crystal & symmetry & system & method & remark & result & measured \\
\hline
Sc8MgIr2 & C2/m & - & r2SCAN & - & shear modulus 30.8 GPa; Young's modulus 79.8 GPa; Poisson ratio 0.29; density 5.24 g/cm³; hydrostatic bulk modulus 63.5 GPa; universal anisotropy index 0.51 & - \\
ZnZr2N & R-3m & - & LAK & doubtful: it includes the strain energy of another functional's geometry & formation energy -1.01 eV/atom & - \\
SrMg14FeO16 & Pmmm & at 300 K & r2SCAN+U & - & lattice thermal conductivity within one 100 nm grain (a) 2.5 W/(m K); lattice thermal conductivity within one 100 nm grain (b) 2.7 W/(m K); lattice thermal conductivity within one 100 nm grain (c) 2.2 W/(m K) & - \\
BiSeI & Pnma & 300 K & r2SCAN+rVV10 & - & lattice thermal conductivity within one 100 nm grain (a) 0.30 W/(m K); lattice thermal conductivity within one 100 nm grain (b) 1.8 W/(m K); lattice thermal conductivity within one 100 nm grain (c) 0.37 W/(m K) & - \\
CH3N3O2Se & P-1 & at 2 GPa & r2SCAN+D3(BJ) & - & calculated smallest direct gap 3.923 eV & - \\
MgCdO2 & R-3m & neutral O vacancy & r2SCAN with the RPA's correction & - & energy of a vacancy of O with the RPA's correction 4.51 eV & - \\
Rb3VO(CO3)(O2)2 & Cm & - & r2SCAN & - & calculated least direct gap 2.76 eV & - \\
Y6NiS4 & Cmcm & - & r2SCAN & - & magnetisation 0.026 T; spin polarisation at Fermi level 3 % & - \\
ReO3-type CaZrF6 & - & - & r2SCAN & - & lowest optical phonon at the zone centre (negative if imaginary) 17.96 cm⁻¹; mean electronic relative permittivity 1.898; long-wavelength refractive index (mean over directions) 1.378; birefringence (extraordinary less ordinary index) 0.000 & - \\
Cu2CdGeTe2S2 & C2 & Ni on Cu's site, in the growth that favours it most & r2SCAN with HSE06 band edges & - & formation energy with Fermi level at valence band top (charge +1) 0.12 eV; formation energy with Fermi level at valence band top (charge 0) 0.67 eV; formation energy with Fermi level at valence band top (charge -1) 1.79 eV & - \\
SrH2Cl4 & Fddd & - & diffusion Monte Carlo on cohesion (with LDA's fixed nodes) & - & cohesive energy by diffusion Monte Carlo 3.14 eV per atom & - \\
WMoS4 & Amm2 & electrons as charge carriers & HSE06 + spin-orbit coupling & - & Seebeck coefficient at 300 K (doping 1e+18 per cm³) -578 μV/K; Seebeck coefficient at 300 K (doping 1e+19 per cm³) -383 μV/K; Seebeck coefficient at 300 K (doping 1e+20 per cm³) -204 μV/K; Seebeck coefficient at 300 K (doping 1e+21 per cm³) -65 μV/K & - \\
K3Pu2TiS6 & C2/m & - & r2SCAN & - & effective density of valence states at 300 K 4.7e+20 per cm³; distance to the next valence band of its spin 0.00 eV; distance to the valence top of the other spin 1.80 eV & - \\
Th5Sn3 & P63/mcm & - & r2SCAN & - & width of hyperbolic range 0.00 eV; mean interband ε2 from 800 to 2500 nm 38 & - \\
Ce3CuS6 & Cmc21 & - & r2SCAN & - & formation energy -1.89 eV/atom & - \\
BiSb3Te6 & C2 & - & r2SCAN & - & calculated band gap 0.00 eV & BiSb3Te6 (alloy, R-3m): band gap = 0.17 eV (FTIR absorption edge) \\